Simulation summary

| Crystal | Space group | System | observed | Method | Calculated band gap [eV] |
|---|---|---|---|---|---|
| Cu1 P1 S3 | C2/m | - | Cu1 P1 S3 (P42/mnm): band gap = 2.2 eV (298 K, UV-vis diffuse reflectance) | HSE06 | 1.69 |
| Mn1 O4 Pb2 | P-42_1c | structure from r2SCAN with a Hubbard U correction | - | HSE06 | 2.47 |
| Mn1 Pd6 Ti1 | P4/mmm | - | - | r²SCAN | 0.00 |
| h-BN | P63/mmc | +2.4% shear strain between [11-20] and [0001] | unstrained BN (hexagonal, P63/mmc): band gap = 5.9 eV (direct) | HSE12s | 5.67 |